Simulation summary

crystal & space group & case & observed & functional & remark & result \\
\hline
AgCu(BF4)2 & P-3m1 & electrons & - & r2SCAN+SOC & The undoped crystal's own electrons and holes change the coefficient by 10 μV/K or more up to 10¹⁸ per cm³ at 900 K, and the second set's often at heavier doping and lower temperature too. Those values hang on the gap, and on giving electrons and holes the same relaxation time. r2SCAN usually makes a gap too narrow. HSE06 gives these bands a gap of 3.28 eV & 900 K Seebeck coefficient when doped to 1e+18 carriers per cubic centimeter -552 μV/K; 900 K Seebeck coefficient when doped to 1e+19 carriers per cubic centimeter -390 μV/K; 900 K Seebeck coefficient when doped to 1e+20 carriers per cubic centimeter -201 μV/K; 900 K Seebeck coefficient when doped to 1e+21 carriers per cubic centimeter -61 μV/K \\
α-tin monosulfide & - & - & - & r2SCAN+rVV10 & - & tin electric field gradient (V$_{zz}$) -13.1 ×10²¹ V/m²; EFG asymmetry (Sn) 0.36; sulfur electric field gradient (V$_{zz}$) -4.05 ×10²¹ V/m²; EFG asymmetry (S) 0.03; size of the S NMR quadrupolar coupling C$_Q$ 6.80 MHz; S NQR frequency ν$_{NQR}$ (highest line) 3.40 MHz \\
orthorhombic zinc monoarsenide & No. 44 & - & - & DFT-r2SCAN & - & average Zn Bader charge 0.55 e; average As Bader charge -0.55 e \\
hexagonal Ti$_2$Ge & No. 189 & - & - & DFT-r2SCAN & - & density 5.74 g cm⁻³; cohesive energy per atom 5.09 eV per atom; DOS(E$_F$) 0.545 per eV per atom \\
hexagonal Pd$_2$VGe & No. 194 & double counting: fixed, bands: pbesol, kelvin: 600 & - & PBEsol+DMFT at 600 K with a fixed double counting & - & percentage of magnetic-ion-derived states at the poorer edge of the DMFT gap E$_g$, reported as 0 if E$_g$ is zero or set by a wide band 0.00 % \\
cubic CrPS & No. 198 & - & - & DFT-r2SCAN & - & B/G 1.45; longitudinal elastic wave velocity (v$_l$) 7.27 km/s; v$_t$ 4.36 km/s; v$_m$ 4.82 km/s; characteristic Debye temperature Θ 565 K; κ$_{min}$ 1.4 W/m·K \\
orthorhombic Tl$_5$SbO$_5$ & No. 36 & - & - & DFT-r2SCAN & - & conduction-band effective mass along a 0.66 m0; electron effective mass m$_e$* along the b direction 0.75 m0; c-axis electron effective mass 1.6 m0 \\
tetragonal CuAu$_3$ & No. 139 & - & - & DFT-r2SCAN & - & real part of the dielectric constant at a wavelength of 633 nm -8.9; absorptive part ε$_2$ of the complex permittivity for 633 nm light 6.4 \\
Sr2Pd4Sb3 & Cmce & - & - & DFT-r2SCAN & - & hyperbolic window width 0.00 eV; mean ε2 over 800–2500 nm (interband only, no Drude term) 35 \\
monoclinic Na$_4$MgTeO$_6$ & No. 5 & $\mathrm{Sb_{Te}}$ & - & r2SCAN with HSE06 band edges & further charges may be stable & free-to-bound emission linewidth at 300 K (electron capture in charge state 0) 0.76 eV \\
Mg2IrCuN2 & Pmmm & - & - & DFT-HSE06 & - & lowest ω$_{opt}$(Γ) (< 0 if imaginary) -90.97 cm⁻¹ \\
CrVO4-type indium vanadate & - & - & - & DFT-r2SCAN & - & heat of formation -2.3 eV per atom \\
monoclinic K$_3$ZrS$_3$ & No. 12 & - & - & r2SCAN+rVV10 shifted to the HSE06 gap & - & calculated absorption onset energy minus bandgap 0.24 eV; threshold energy for direct absorption of 10 per micrometer 1.50 eV; ideal solar conversion efficiency of a 0.5 micron thick PV cell without phonon-assisted absorption 23.9 % \\
silver subfluoride (10-10)/Ca$_4$P$_2$O(001) stack & - & - & - & r2SCAN+rVV10 with HSE06 band edges & this method failed a lab check: a barrier's change between two metals on one substrate & Schottky barrier Φ$_n$ 1.99 eV; Schottky barrier Φ$_p$ 0.0420 eV \\
BiPaV2O8 & I-4m2 & - & - & DFT-r2SCAN & - & bismuth electric field gradient (V$_{zz}$) -2.44 ×10²¹ V/m²; EFG asymmetry (Bi) 0.00; size of the Bi NMR quadrupolar coupling C$_Q$ 24.9 MHz; Bi NQR frequency ν$_{NQR}$ (highest line) 4.14 MHz \\
tetragonal Na$_2$BaSiS$_4$ & No. 121 & - & - & DFT-r2SCAN & - & bulk modulus K 37 GPa \\
GdLuO3 & Pnma & (001) surface, ending in 2 O over O, from the bulk band edges & - & DFT-r2SCAN & - & valence band maximum below the vacuum level 5.5 eV \\
kesterite-type Cu$_2$ZnGeTe$_4$ & - & - & - & r2SCAN+rVV10 & - & g(E$_F$) 0.013 per eV per atom \\
rhombohedral CaSc$_2$TiO$_6$ & No. 146 & $\mathrm{Li_{Ca}}$, in the growth limit that most favours this defect & - & r2SCAN with HSE06 band edges & - & charge-state +1 formation energy (E$_F$ at the VB maximum) 0.42 eV; charge-state 0 formation energy (E$_F$ at the VB maximum) 1.22 eV; charge-state -1 formation energy (E$_F$ at the VB maximum) 2.24 eV \\
rhombohedral ZnZr(SO$_4$)$_3$ & No. 161 & - & - & DFT-HSE06 & - & high-frequency relative permittivity 2.54; n 1.59; n$_{max}$ − n$_{min}$ 0.020; sub-gap reflectivity R 0.052; electronic polarizability 20.2 Å³ per formula unit \\
monoclinic ordered AlP$_{0.6}$As$_{0.4}$ & No. 8 & - & - & DFT-r2SCAN & doubtful & m$_e$* 0.32 m0 \\
orthorhombic TiFe$_2$B$_4$ & No. 71 & - & - & r2SCAN+SOC & - & spin magnetization μ₀M 0.89 T \\
tetragonal AgHg$_2$InTe$_4$(110) surface & No. 121 & AgInTe$_2$-terminated, with Hg$_2$Te$_2$ beneath and, on the other side, Hg$_2$Te$_2$-terminated, with AgInTe$_2$ beneath & - & r2SCAN+rVV10 & - & γ$_{avg}$ 0.33 J m-2; average of the principal surface stresses (mean of both faces, tension positive) 0.3 N/m \\
NaCl & P63/mmc & - & NaCl (Fm-3m): volume = 22.43 Å³/atom (298 K, diffraction) & HISS & - & volume 27 Å³ per atom \\